Simulation summary

r²SCAN run on Au3Ba2GeZn4 in No. 115 finished: bulk modulus K = 64 GPa
r²SCAN run on LiTa12O12 in Im-3m finished: total magnetic moment per atom = 0.00 μB/atom
r²SCAN+U run on K2Cr2SnO6 in C2/m finished: n-type DOS effective mass = 2.7 m_e, conduction-band effective DOS at 300 K = 1.1e+20 cm^-3, E(next same-spin CB) − E(lowest CB) = 0.00 eV, mh = 13 m_e, density of states effective mass of holes = 15 m_e, VB effective density of states at 300 K = 1.5e+21 cm^-3
rev-vdW-DF2 run on Laves phase CsBi2 in Fd-3m finished: vL = 2.40 km s⁻¹, shear wave velocity = 1.21 km s⁻¹, Debye temp. = 119 K [observed: Debye temperature = 123 K (single crystal, calorimetric, low-temperature specific heat)]
r²SCAN+rVV10 run on ordered Cd0.5Zn0.5Sb in No. 19 finished: calculated density = 6.63 g/cm^3, formation energy with respect to competing phases = 21 meV atom⁻¹, cohesive energy Ec = 2.20 eV/atom
r²SCAN+rVV10 run on cubic SrTiO3 (100) with a monoclinic TiO (20-1) overlayer (remark: this method failed a lab check: work of separation) finished: ideal work of separation (W_sep) = 2.02 J/m^2
r²SCAN run on Au4S3Tl2 in No. 59 finished: C44 = 13.4 GPa, C55 = 7.3 GPa, C66 = 7.4 GPa
r²SCAN with HSE06 band edges run on ClDyMoO4 in No. 12, Mo-on-Dy antisite defect, defect formation energy minimized over growth conditions finished: ΔEf(q = +3) with the Fermi energy at the VBM = -2.20 eV, ΔEf(q = +2) with the Fermi energy at the VBM = -1.62 eV, ΔEf(q = +1) with the Fermi energy at the VBM = -0.28 eV, ΔEf(q = 0) with the Fermi energy at the VBM = 1.44 eV, ΔEf(q = -1) with the Fermi energy at the VBM = 5.45 eV, ΔEf(q = -2) with the Fermi energy at the VBM = 9.16 eV
HSE run on I6In2NaPu in No. 146 finished: calculated Eg^dir = 2.29 eV
r²SCAN run on fcc neodymium finished: DOS(EF) = 1.30 per eV per atom
GGA-PBEsol run on CuFe5Se8 in No. 216 (remark: doubtful) finished: formation energy per atom = -0.26 eV/atom
GGA-PBEsol run on PdSb3Sr in No. 107 finished: DOS near EF (about ±0.2 eV) = 0.406 states/eV per atom, Voigt–Reuss–Hill shear modulus = 12.83 GPa, polycrystalline Young's modulus (Hill) = 36.13 GPa, elastic tensor component C11 = 87.64 GPa, elastic tensor component C12 = 66.06 GPa, elastic tensor component C13 = 49.07 GPa
r²SCAN+U+rVV10 run on K3Mo2Cl9 (potassium nonachlorodimolybdate(III)) in No. 176 finished: E above hull = 16 meV atom⁻¹, calculated density = 2.81 g/cm^3
r²SCAN+U run on Ba5Cr5O14 in P-3m1 finished: volume per atom = 14.2 Å³ per atom
HSE06+SOC run on F7HK2Ti in No. 11, negative charge carriers (e⁻) (remark: The electrons are so heavy that they may hop rather than move in bands, which the calculation assumes) finished: (PF/τ)_max (600 K) = 1.4 ×10¹⁰ W/(m K² s), (PF/τ)_max (900 K) = 1.1 ×10¹⁰ W/(m K² s)
r²SCAN+rVV10 shifted to the HSE06 gap run on C14H10N4O6Zn in No. 2 finished: n(0) = 1.75, ion-clamped dielectric constant = 3.05, index of refraction n for 589 nm light = 1.79, long-wavelength Δn = 0.524, birefringence at 589 nm = 0.581, Vd = 25
r²SCAN+rVV10 run on AgInSnS4 in Imma finished: volume per atom = 22.3 Å³ per atom
r²SCAN+D3(BJ) run on Hf2Se5SnTe in No. 8 finished: volume per atom = 27.1 Å³ per atom
PET-OMat-S (machine-learned potential) run on ordered ZrTiGe0.5Si0.5 in No. 99, +2% (001) biaxial strain (remark: without LO-TO splitting) finished: maximum zone-center phonon frequency (no LO-TO splitting) = 323 1/cm
r²SCAN+SOC run on B2C2Ca in No. 140, negative charge carriers (e⁻) (remark: The undoped crystal's own electrons and holes change the coefficient by 10 μV/K or more up to 10¹⁸ per cm³ at 600 K and up to 10¹⁹ at 900 K, and the second set's often at heavier doping and lower temperature too. Those values hang on the gap, and on giving electrons and holes the same relaxation time. r2SCAN usually makes a gap too narrow. HSE06 gives these bands a gap of 0.98 eV) finished: S (600 K, doping 1e+18 cm⁻³) = -545 μV/K, S (600 K, doping 1e+19 cm⁻³) = -400 μV/K, S (600 K, doping 1e+20 cm⁻³) = -210 μV/K, S (600 K, doping 1e+21 cm⁻³) = -78 μV/K
r²SCAN+rVV10 run on Br8La2Pb in No. 12 finished: me* = 4.70 m_e
r²SCAN+rVV10 run on K2HfBr6 (potassium hexabromohafnate) in No. 225 finished: n-type DOS effective mass = 6.2 m_e, conduction-band effective DOS at 300 K = 3.9e+20 cm^-3, energy difference between the first and second conduction bands = 0.00 eV, mh = 1.4 m_e, density of states effective mass of holes = 5.8 m_e, VB effective density of states at 300 K = 3.5e+20 cm^-3
r²SCAN run on Ge2Os5Ti3 in No. 166, (01-18) facet (remark: may be polar) finished: γ_surf = 3.04 J/m^2
r²SCAN run on Ga3V2 in No. 83 finished: number of electrons in occupied 3d states per V atom = 4.0, centre of gravity of the occupied V 3d states with respect to the Fermi energy = -1.81 eV, number of electrons in occupied 4s states per Ga atom = 1.0, centre of gravity of the occupied Ga 4s states with respect to the Fermi energy = -7.31 eV, number of electrons in occupied 4p states per Ga atom = 2.3, centre of gravity of the occupied Ga 4p states with respect to the Fermi energy = -4.25 eV
r²SCAN run on monoclinic zirconium(IV) oxide in No. 14, Ta-N pair (Ta(Zr)–N(O)) (remark: N_O–Ta_Zr(+6) may not be converged) finished: binding energy of the complex ((N(O)-Ta(Zr))^•••••• formed from N(O)^••••• + Ta(Zr)^•, positive = bound) = -1.09 eV
r²SCAN+rVV10 run on Ru (0001) coating on MgO (110) (remark: this method failed a lab check: a work of adhesion's change between two substrates) finished: separation work = 2.26 J/m^2, W_adh (upper limit 2 × metal surface energy) = 2.26 J/m^2, Young's contact angle = 108 degrees
r²SCAN run on ScZrNiRu in Pmmm finished: bulk modulus K = 152 GPa
r²SCAN+rVV10 run on C18H12N6NiS4 in P-1 finished: number of electrons in occupied 3d states per Ni atom = 8.7, occupied Ni 3d band centre relative to the VBM = -1.91 eV, number of electrons in occupied 2p states per C atom = 2.4, occupied C 2p band centre relative to the VBM = -6.32 eV, number of electrons in occupied 2p states per N atom = 3.3, occupied N 2p band centre relative to the VBM = -5.48 eV
r²SCAN+SOC run on Li2PtF6 (lithium hexafluoroplatinate(IV)) in No. 136, negative charge carriers (e⁻) finished: (PF/τ)_max (300 K) = 33 ×10¹⁰ W/(m K² s), (PF/τ)_max (600 K) = 34 ×10¹⁰ W/(m K² s), (PF/τ)_max (900 K) = 30 ×10¹⁰ W/(m K² s)
r²SCAN run on monoclinic bismuth manganese trioxide in No. 15 finished: magnetization = 0.76 T, spin polarization at the Fermi level = 100 % [observed: saturation moment per atom = 0.72 μB (monoclinic perovskite)]
r²SCAN run on Mo4RhTa5 in No. 123 finished: Ta 5d contribution to N(EF) in states per eV per Ta atom = 0.33, Mo 4d contribution to N(EF) in states per eV per Mo atom = 0.55, Rh 4d contribution to N(EF) in states per eV per Rh atom = 0.52
DFT-LDA run on IrNbTiV in No. 216 finished: DOS near EF (about ±0.2 eV) = 0.669 states/eV per atom, mean magnitude of the group velocity on the Fermi surface = 4.142 10⁵ m/s